[HSE06] Nb9FeRu2 [C2/m]: volume = 16.3 Å³/atom
[r²SCAN] Ni32Si32B [R3], no spin: volume = 11.1 Å³/atom
[r2SCAN+rVV10] orthorhombic CuYBaTe₃ [No. 63]: volume = 31.0 Å³/atom [experiment: volume 30.44 Å³/atom (diffraction)]
[r²SCAN] trigonal Ga₃As₂Sb [No. 156] (remark: doubtful: two programs disagree under PBEsol): volume = 24.8 Å³/atom
[r²SCAN] triclinic Ga₄Te₃Se₃ [No. 1], 2 GPa: volume = 27.3 Å³/atom
[PET-MAD-S 1.6 (machine-learned potential)] hexagonal MoN [No. 194], -0.75% [0001] uniaxial strain: volume = 10.0 Å³/atom [experiment: unstrained MoN (P63mc): volume 10.01 Å³/atom (diffraction)]
[r2SCAN+U] triclinic Zr₂NiO₅ [No. 2]: volume = 11.3 Å³/atom
[PET-MAD-S 1.6 (machine-learned potential)] orthorhombic PbSr₃Se₄ [No. 47]: volume = 30.5 Å³/atom